DFT results

ordered K0.5Li0.5GaBr4 (space group R-3) by r²SCAN+rVV10 => electron mass m* in the basal (ab) plane 0.46 m_e, electron effective mass along c 0.68 m_e
ordered Zr1.5Ti0.5Bi (space group Immm) by r2SCAN => C11 127 GPa, C12 81.2 GPa, C13 79.8 GPa, C22 129 GPa, C23 91.8 GPa, C33 181 GPa
AuCdCsS2 (space group Cmme), at 300 kelvin by r²SCAN+rVV10 => frequency ω at which the normalized cumulative κL reaches 50% 30 cm-1, frequency ω at which the normalized cumulative κL reaches 90% 92 cm-1
LaMnO6SrTa (space group Pc) by r²SCAN+U => net magnetic moment μ 0.00 μB/atom
Sn4Se4I (space group I4/m) by r²SCAN+rVV10 => density 5.64 g/cm³, formation energy with respect to competing phases 50 meV per atom, E_coh 3.33 eV atom⁻¹, density of states at the Fermi energy 0.29 per eV per atom
CsNaU2O7 (space group P4/mmm) by r²SCAN shifted to the HSE06 gap => RI at 589 nm (polarization ⊥ c) 2.04, c-axis refractive index at 589 nm 2.03
GeS (space group F-43m) by LDA => average volume per atom 25.9 Å³ per atom; vs experiment: GeS (Pnma): volume 20.54 Å³/atom (diffraction)
Li2MgTc2O6 (space group P21) by HSE06 => calculated band gap 3.20 eV
ordered Hf0.5Zr0.5O2 (space group P21), at 600 kelvin by r2SCAN => median free path of the heat carriers 18 nm, median group velocity vg of the heat carriers 3.2 km/s, median τph (heat carriers) 4.9 ps
MgCoBO4 (space group Pnma), Co vacancy, in the growth that favours it most by r²SCAN with HSE06 band edges => charge-state +1 formation energy (EF at the VB maximum) 3.36 eV, charge-state 0 formation energy (EF at the VB maximum) 4.69 eV, charge-state -2 formation energy (EF at the VB maximum) 8.68 eV, charge-state -3 formation energy (EF at the VB maximum) 12.32 eV
B4Sb3Zn (space group P1) by r²SCAN+rVV10 => average volume per atom 17.5 Å³ per atom
Ag2FeO6Te (space group P21/c) by r²SCAN+U => density 7.19 g/cm³
Ba3Nb2O2(PO4)4 (space group P-1) by r2SCAN => modulus of rigidity 24.8 GPa, E 64.6 GPa, lateral contraction ratio ν 0.30, density 4.08 g/cm³, hydrostatic bulk modulus 51.3 GPa, universal anisotropy index A^U 1.9
Cu2MoSe4 (space group P-42m), Cu interstitial (Cu(i)), in the growth environment that most promotes this defect by r²SCAN+rVV10 with HSE06 band edges => charge-state +1 formation energy (EF at the VB maximum) 0.07 eV, charge-state 0 formation energy (EF at the VB maximum) 1.23 eV
keatite (SiO2) (space group P43212) by HSE06 => calculated direct band gap 7.61 eV; vs experiment: SiO2 (P42/mnm): optical gap 8.75 eV (single crystal, 290 K, optical absorption threshold)
BaCu4N2 (space group C2/m) by r2SCAN => calculated band gap 0.00 eV